DFT results

## MnC12N4H8Se2Cl2 (P-1, No. 2)
r²SCAN+rVV10 and HSE06 results
electronic permittivity: 3.40
ionic permittivity: 1.29
refractive index: 1.84
birefringence: 0.423
reflectance below the gap: 0.088
electronic polarisability: 37.1 Å³ per formula unit

## Al1 Ga1 Mg1 Se3 Te1 (P1, No. 1)
r²SCAN and r²SCAN+rVV10 results
electronic permittivity: 5.89
ionic permittivity: 2.67
refractive index: 2.43
birefringence: 0.065
reflectance below the gap: 0.173
electronic polarisability: 27.8 Å³ per formula unit

## MgGa2TeO6 (C2/c)
HSE06 results
electronic permittivity: 3.88
refractive index: 1.97
birefringence: 0.118
reflectance below the gap: 0.107
electronic polarisability: 14.0 Å³ per formula unit

## Sr2GaTaO6 (I4/m)
HSE06 results
electronic permittivity: 3.99
refractive index: 2.00
birefringence: 0.008
reflectance below the gap: 0.111
electronic polarisability: 14.6 Å³ per formula unit

## Ba1 O2 Sn1 (P2_1/c, No. 14)
r2SCAN results
electronic permittivity: 5.07
ionic permittivity: 11.6
refractive index: 2.25
birefringence: 0.112
reflectance below the gap: 0.148
electronic polarisability: 10.9 Å³ per formula unit

## Fe2 O1 Te3 Zn2 (P-4m2, No. 115)
r²SCAN and PBEsol+U results
electronic permittivity: 10.6
ionic permittivity: 7.93
refractive index: 3.25
birefringence: 0.028
reflectance below the gap: 0.281
electronic polarisability: 33.3 Å³ per formula unit

## titanium dioxide (TiO2) (P-31m, No. 162)
HSE06 results
electronic permittivity: 6.09
lowest optical vibration at Γ: -186 cm⁻¹
highest vibration at Γ, with the longitudinal shift: 822 cm⁻¹
expt.: TiO2 (P42/mnm): electronic permittivity 6.34 (average over crystal directions)

## Hf1 O5 Y2 (C2/c, No. 15)
HSE06 results
electronic permittivity: 3.71
lowest optical vibration at Γ: 97 cm⁻¹
highest vibration at Γ, with the longitudinal shift: 719 cm⁻¹

## Pb3AlF9·H2O (P-1, No. 2)
r2SCAN results
electronic permittivity: 2.91
ionic permittivity: 23.3
refractive index: 1.71
birefringence: 0.021
reflectance below the gap: 0.068
electronic polarisability: 19.2 Å³ per formula unit
expt.: refractive index 1.69 (aravaipaite, single crystal, at 589 nm, middle principal value)

## Ba3 F2 O5 Y2 (I4/mmm, No. 139)
r2SCAN results
remark: has imaginary modes
electronic permittivity: 3.41
refractive index: 1.85
birefringence: 0.073
reflectance below the gap: 0.089
electronic polarisability: 23.2 Å³ per formula unit
highest polar longitudinal frequency: 694 cm-1

## Ag2 Se4 Si1 Zn1 (I-4, No. 82)
r2SCAN results
electronic permittivity: 7.06
ionic permittivity: 2.75
refractive index: 2.66
birefringence: 0.059
reflectance below the gap: 0.205
electronic polarisability: 30.8 Å³ per formula unit

## FeI2 (C2/m)
r²SCAN+U+rVV10 and HSE06 results
electronic permittivity: 4.88
ionic permittivity: 3.28
refractive index: 2.21
birefringence: 0.288
reflectance below the gap: 0.142
electronic polarisability: 13.1 Å³ per formula unit